When Be on Ga's site next to Te on Sb's site in zinc-blende GaSb (space group F-43m) is calculated with HSE (remark: shallow levels aren't counted), the only stable defect charge is 0 e.
When InBiSe3 (space group R3m, No. 160) is calculated with GW (G0W0 from r2SCAN), the computed energy band gap is 1.26 eV. Experimentally, InBiSe3 (alloy, R-3m) has a band gap of 0.85 eV (film, optical).
We ran r2SCAN+rVV10 shifted to the HSE06 gap on C11H11Cl4N3OPd (space group P-1) and found that its direct absorption edge (α = 1 μm⁻¹) is 2.87 eV, its computed onset–gap separation (E_onset − E_gap) is 0.04 eV, its direct absorption edge (α = 10 μm⁻¹) is 4.13 eV, its absorption coefficient at 589 nm from direct transitions is 0.00 per μm and its limiting efficiency of a 0.5-micrometre-thick solar cell based on the direct absorption spectrum is 5.8 %.
We ran HSE06+BSE on Li2RbCsBr4 (space group Imm2, No. 44) (+3.6% shear strain between [100] and [010]) and found that its exciton binding energy (lowest direct state) is 0.664 eV, its E_opt (first bright exciton) is 4.649 eV and its 589 nm refractive index with excitonic contributions included is 1.835.
When Zn3B2O6 (space group P-1, No. 2) is calculated with r2SCAN shifted to the HSE06 gap, the direct absorption edge (α = 1 μm⁻¹) is 5.43 eV, the computed onset–gap separation (E_onset − E_gap) is 0.58 eV, the direct absorption edge (α = 10 μm⁻¹) is 6.66 eV, the absorption coefficient at 589 nm from direct transitions is 0.00 per μm and the limiting efficiency of a 0.5-micrometre-thick solar cell based on the direct absorption spectrum is 0.0 %.
When LaSb3O9 (space group Cmcm, No. 63) is calculated with r²SCAN, the ΔEf is -2.01 eV per atom.
We ran r²SCAN on BaH4I2O10·2H2O (space group C2/c) and found that its O 2p orbital occupancy per atom is 5.0 and its O 2p-band center vs. VBM (occupied states) is -2.42 eV.
We ran r2SCAN+rVV10 on Pa2TlS5 (space group I4/mcm, No. 140) and found that its E_above_hull is 0.0 meV atom⁻¹, its crystal binding energy relative to isolated atoms is 5.55 eV per atom, its volumetric mass density is 7.15 g/cm3 and its ΔEf with SOC is -1.605 eV per atom.
We ran WC on CaSb (space group P63/mmc) (+1.5% biaxial strain in the (0001) plane) (remark: doubtful: the k-mesh, or the interpolation on it, may be too coarse) and found that its V/N is 32.4 Å³/atom.
We ran r²SCAN on Pt2GeSi (space group P21/m) and found that its ΔEf is -0.58 eV per atom.
We ran r2SCAN+rVV10 on Mn2GeSe5 (space group P-3m1, No. 164) and found that its ΔEf is -0.51 eV per atom.
We ran r²SCAN on La2LiHO3 (space group Immm, No. 71) and found that its electric field gradient Vzz at Li is -0.29 ×10²¹ V/m², its asymmetry parameter η of the Li EFG tensor is 0.41, its Li quadrupolar coupling constant CQ (absolute value) is 0.283 MHz, its highest Li NQR frequency is 0.145 MHz, its electric field gradient Vzz at La is -10.6 ×10²¹ V/m² and its asymmetry parameter η of the La EFG tensor is 0.90.
When InAu8 (space group I4/mmm, No. 139) is calculated with r²SCAN, the plasma frequency is 7.53 eV, the root-mean-square Fermi velocity is 11.5 ×10⁵ m/s, the ρ0 × λ is 10.4 ×10⁻¹⁶ Ω m², the smallest principal plasma frequency is 7.38 eV, the maximum Drude plasma frequency is 7.81 eV and the resistivity × MFP along the best axis is 9.71 ×10⁻¹⁶ Ω m².
We ran r²SCAN on Ir2TiHfY (space group I-4m2, No. 119) and found that its plasma frequency is 3.00 eV, its root-mean-square Fermi velocity is 2.86 ×10⁵ m/s, its ρ0 × λ is 16.7 ×10⁻¹⁶ Ω m², its smallest principal plasma frequency is 2.97 eV, its maximum Drude plasma frequency is 3.06 eV and its resistivity × MFP along the best axis is 16.6 ×10⁻¹⁶ Ω m².
We ran r2SCAN+rVV10 on BaLaSe2 (space group P63/mmc) and found that its average volume of barium atoms by Bader partitioning is 29.2 Å^3, its average volume of lanthanum atoms by Bader partitioning is 23.6 Å^3 and its average volume of selenium atoms by Bader partitioning is 36.4 Å^3.
We ran HSE on MnRuSr2O6 (space group P4/mcc, No. 124) and found that its largest single-site spin moment (m_max) is 3.250 μ_B.
When CsCr3Se3 (space group P63/m) is calculated with r2SCAN + SOC, the m_orb(Se) for M ∥ a is -0.001 μ_B.
We ran PBEsol+D3(BJ) on body-centered cubic Ag3PO4 (+2.25% biaxial strain in the (001) plane, other dimensions held) (remark: doubtful: the gap is so narrow that the bands may be crossed or inverted) and found that its computed smallest direct gap is 0.196 eV.
We ran r²SCAN on AlSc5N6 (space group Cmmm, No. 65) and found that its CBM effective mass is 0.26 mₑ.
When Pd2MgLa2 (space group P4/mbm, No. 127) is calculated with r²SCAN, the G is 23 GPa and the elastic modulus is 61 GPa.
When GaSr4Si3 (space group Pmm2, No. 25) is calculated with PBEsol, from the Fermi surface, the ⟨ħω_p⟩ is 2.20 eV.
We ran r2SCAN+rVV10 on ZrBeTe (space group Cmmm, No. 65) and found that its lightness (L*) is 67, its CIELAB a* is 0.00, its b* coordinate in CIELAB colour space is 2 and its chroma C* is 2.
When Sn12LaCa3 (space group P4/mmm, No. 123) is calculated with r²SCAN, the dNN(Ca–Sn) is 3.32 angstrom, the shortest Sn–Sn bond length is 3.34 angstrom and the dNN(La–Sn) is 3.37 angstrom.
We ran BEEF-vdW on GaRhIrSc (space group F-43m, No. 216) (on the lattice of ScIrCoGa) and found that its electronic density of states near the Fermi level (within about 0.2 eV) is 0.152 states/eV per atom and its Fermi velocity averaged over the Fermi surface is 4.781 10⁵ m/s.